r2SCAN gives tetragonal Ti₄N₅ (I4/m) an EPC constant λ of 1.01, a partial λ of the lowest three phonon branches relative to λ_tot of 53 %, a superconducting Tc of 13 K, a superconducting Tc from anisotropic theory of 16 K, a McMillan Tc of 15 K and an Allen–Dynes Tc of 16 K.
PBEsol+SOC predicts that orthorhombic Rh₂Sb (Pnma) has an EPC constant λ of 0.34, a partial λ of the lowest three phonon branches relative to λ_tot of 19 %, a superconducting Tc of 0.00 K, a superconducting Tc from anisotropic theory of 0.00 K, a phonon-enhanced Sommerfeld coefficient of 5.9 mJ/(K² mol of formula units) and a density of states at the Fermi level for both spins of 0.62 per eV per atom.
r2SCAN predicts that MnP-type palladium monosilicide has an EPC constant λ of 0.36, a partial λ of the lowest three phonon branches relative to λ_tot of 30 %, a superconducting Tc of 0.14 K, a superconducting Tc from anisotropic theory of 0.24 K, a McMillan Tc of 0.16 K and an Allen–Dynes Tc of 0.16 K. As measured, it has a superconducting temperature of 0.93 K (B31).
r2SCAN predicts that Zr2Ga (I4/mcm) has an EPC constant λ of 0.54, a partial λ of the lowest three phonon branches relative to λ_tot of 25 %, a superconducting Tc of 1.7 K, a superconducting Tc from anisotropic theory of 1.8 K, a McMillan Tc of 1.8 K and an Allen–Dynes Tc of 1.9 K. In experiments on it, the superconducting temperature is 0.38 K (C16).
r2SCAN predicts that hexagonal GaAl₂C (P6₃/mmc) has an EPC constant λ of 0.64, a partial λ of the lowest three phonon branches relative to λ_tot of 59 %, a superconducting Tc of 2.3 K, a superconducting Tc from anisotropic theory of 3.8 K, a McMillan Tc of 2.6 K and an Allen–Dynes Tc of 2.7 K.
r2SCAN predicts that orthorhombic SrPd₂Al (Pmmn) has an EPC constant λ of 0.21, a partial λ of the lowest three phonon branches relative to λ_tot of 26 %, a superconducting Tc of 0.00 K, a superconducting Tc from anisotropic theory of 0.00 K, a phonon-enhanced Sommerfeld coefficient of 3.8 mJ/(K² mol of formula units) and a density of states at the Fermi level for both spins of 0.33 per eV per atom.
r2SCAN predicts that Ti4NbC4 (I4/m) has an EPC constant λ of 0.47, a partial λ of the lowest three phonon branches relative to λ_tot of 31 %, a superconducting Tc of 1.7 K, a superconducting Tc from anisotropic theory of 2.1 K, a McMillan Tc of 2.2 K and an Allen–Dynes Tc of 2.2 K.
r2SCAN gives SrPd2In5 (Immm) an EPC constant λ of 0.31, a partial λ of the lowest three phonon branches relative to λ_tot of 24 %, a superconducting Tc of 0.00 K, a superconducting Tc from anisotropic theory of 0.00 K, a phonon-enhanced Sommerfeld coefficient of 7.0 mJ/(K² mol of formula units) and a density of states at the Fermi level for both spins of 0.28 per eV per atom.
r2SCAN gives monoclinic Sc₂RuSi₂ (C2/m) an EPC constant λ of 0.42, a partial λ of the lowest three phonon branches relative to λ_tot of 21 %, a superconducting Tc of 0.55 K, a superconducting Tc from anisotropic theory of 0.67 K, a McMillan Tc of 0.63 K and an Allen–Dynes Tc of 0.64 K.
r2SCAN gives cubic CaRh₂ (Fd3̄m) an EPC constant λ of 1.76, a partial λ of the lowest three phonon branches relative to λ_tot of 58 %, a superconducting Tc of 17 K, a superconducting Tc from anisotropic theory of 17 K, a McMillan Tc of 15 K and an Allen–Dynes Tc of 17 K. In the lab, it shows an electron–phonon coupling constant of 0.63 (polycrystal, by McMillan's formula, McMillan equation) and a superconducting temperature of 6.4 K (C15).
PBEsol+SOC gives orthorhombic ThCo (Cmcm) an EPC constant λ of 0.41, a partial λ of the lowest three phonon branches relative to λ_tot of 48 %, a superconducting Tc of 0.23 K, a superconducting Tc from anisotropic theory of 0.26 K, a McMillan Tc of 0.27 K and an Allen–Dynes Tc of 0.28 K.
r2SCAN gives Zr6N (P-31m) an EPC constant λ of 0.59, a partial λ of the lowest three phonon branches relative to λ_tot of 19 %, a superconducting Tc of 2.7 K, a superconducting Tc from anisotropic theory of 3.4 K, a McMillan Tc of 3.0 K and an Allen–Dynes Tc of 3.1 K.